Researchers measured SrS (B1, Fm-3m, 8 atoms per cell) and found that its unit cell volume is 220.3 Å³, or 27.54 Å³ per atom.
When GaSe (hexagonal, c = 32.0 A polytype, P63mc, Z = 8) is measured, the unit cell volume is 390.7 Å³, or 24.42 Å³ per atom.
Researchers measured RbCdF3 (cubic perovskite, Pm-3m, Z = 1) and found that its unit cell volume is 85.13 Å³, or 17.03 Å³ per atom.
Researchers measured Sm2Sn2O7 (cubic pyrochlore, Fd-3m, Z = 8, 300 K, neutron powder diffraction) and found that its unit cell volume is 1161 Å³, or 13.20 Å³ per atom.
Researchers measured Na3B6NO13 (Pnma, Z = 4, diffraction) and found that its unit cell volume is 968.2 Å³, or 10.52 Å³ per atom.
When C13H11Br2N2Sb (Cm, 58 atoms per cell, 120 K, diffraction) is measured, the unit cell volume is 709.6 Å³, or 12.23 Å³ per atom.
Researchers measured BiFeO3 (rhombohedral, R3c, hexagonal axes, 30 atoms per cell, ceramic, traces of Bi2Fe4O9, XRD Rietveld refinement) and found that its unit cell volume is 374 Å³, or 12.47 Å³ per atom.
Researchers measured Sm3S4 (Th3P4 type, I-43d, 28 atoms per cell, single crystal, stoichiometric, structure refinement) and found that its unit cell volume is 619.1 Å³, or 22.11 Å³ per atom.
Researchers measured B2O3 (P31, 15 atoms per cell, diffraction) and found that its unit cell volume is 135.8 Å³, or 9.05 Å³ per atom.
When TeC4N4 (P212121, Z = 4, 173 K, diffraction) is measured, the unit cell volume is 602 Å³, or 16.72 Å³ per atom.
When CuCrO2 (R-3m, hexagonal axes, 12 atoms per cell, polycrystal, XRD) is measured, the unit cell volume is 131.1 Å³, or 10.92 Å³ per atom.
Researchers measured KTbS2 (α-NaFeO2 type, R-3m, hexagonal axes, Z = 3, X-ray diffraction) and found that its unit cell volume is 310.8 Å³, or 25.90 Å³ per atom.
Researchers measured MgBr2 (CdI2 type (C6), P-3m1, Z = 1) and found that its unit cell volume is 79.65 Å³, or 26.55 Å³ per atom.
Researchers measured UO2 (Fm-3m, 12 atoms per cell, powder, X-ray diffraction) and found that its unit cell volume is 163.5 Å³, or 13.62 Å³ per atom.
When PbTe (Fm-3m, 8 atoms per cell, synchrotron X-ray powder diffraction) is measured, the unit cell volume is 271.8 Å³, or 33.97 Å³ per atom.
When Zn3As2 (P42/nmc, Z = 8, diffraction) is measured, the unit cell volume is 813.3 Å³, or 20.33 Å³ per atom.